Simulation summary

| crystal | space group | system | functional | remark | result | observed |
|---|---|---|---|---|---|---|
| Cr1 O6 Tm3 | R3̄ | (112̄3) slab | r2SCAN | may be polar | surface energy σ 1.6 J m-2 | - |
| Ge1 H6 Na2 O6 | R3̄ | - | PBEsol | - | hole effective mass mh* harmonically averaged over directions 2.342 m_e; C11 67.80 GPa; C12 23.14 GPa; C13 48.68 GPa; C33 63.55 GPa | - |
| Ba2IrCuN | P4/mmm | - | r²SCAN+rVV10 | - | N 2p PDOS per atom integrated over occupied states 4.2; EF-referenced center of mass of the occupied N 2p partial DOS -4.77 eV | - |
| C4H6CuN3 | I-42d | - | r²SCAN+rVV10 | - | mean atomic volume 9 Å³/atom | volume = 9.29 Å³/atom (293 K, diffraction) |
| AuGeP | P3m1 | - | PET-OMat-S (machine-learned potential) | - | mean atomic volume 18 Å³/atom | - |
| 4H-SiC | P6₃mc | antisite C on the Si sublattice paired with antisite Si on the C sublattice | HSE06 | - | association energy (positive if bound) for (C_Si-Si_C)• from C_Si× + Si_C• 2.37 eV; association energy (positive if bound) for (C_Si-Si_C)× from C_Si× + Si_C× 2.30 eV | - |
| Cu2 Fe3 Pd4 | C2/m | - | r2SCAN | - | Cu local moment 0.06 μ_B | - |
| Ru1 V2 W1 | Fm3̄m | face: (1 0 0) | a learned potential, on slabs that it relaxed and DFT didn't | - | weighted surface energy ⟨γ⟩ from the Wulff construction (slabs optimised with an ML potential, not with DFT) 3.68 J m-2; surface area share of the dominant form in the equilibrium morphology (slabs relaxed by ML potential, not DFT) 48 %; equilibrium crystal shape (ECS) flatness (slabs relaxed by ML potential, not DFT) 1; equilibrium crystal shape (ECS) elongation from MLFF-relaxed slabs without DFT relaxation 1; Wulff particle sphericity Ψ (surface slabs relaxed by a machine-learning force field, not DFT) 0.98; Wulff area fraction of {100} from slabs relaxed with a machine-learned potential and not with DFT 1 % | - |
| Cr2 Ti1 | Fd3̄m | Nb on the Ti site, 1 out of 8 | r2SCAN | - | a 6.835 Å; avg. dopant–NN distance (16 neighbors) 2.874 Å; change in cell volume per atom 0.504 % | - |
| SrPt2Al3 | C2/m | - | r2SCAN | - | σ_abs/V for a small spherical nanoparticle in water at λ = 400–700 nm 31 μm²/μm³; σ_abs/V for a small spherical nanoparticle in water at λ = 700–1350 nm 3.7 μm²/μm³ | - |
| Sr2NiIrAl4 | Amm2 | - | r2SCAN | - | ΔHf -0.6 eV/atom | - |
| nickel-titanium-phosphorus metallic glass (63 at.% Ni, 21 at.% Ti and 16 at.% P) | - | - | r2SCAN | a learned potential made the glass; this method failed its lab check | overall thermal conductivity λ at room temperature 4.74 W/(m K); thermal conductivity (electronic, 300 K) 3.93 W/(m K); vibrational thermal conductivity at room temperature 0.81 W/(m K) | - |
| Ca1 Ir1 Sn2 | Cmcm | - | r2SCAN | - | ΔHf -0.6 eV/atom | - |
| Ag1 Ni3 Pd5 | I4mm | - | PBEsol | - | ΔHf 0.0 eV/atom | - |
| Se1 Ta2 | P4/nmm | uniaxial strain ε = -2.4% along [110] | rVV10 | - | lowest Γ-point phonon frequency excluding acoustic modes (imaginary reported as negative) 41.98 cm^-1 | - |
| Ca2 Co5 Fe3 O24 Sr6 | P1 | - | r²SCAN+U | - | mean atomic volume 11 Å³/atom | - |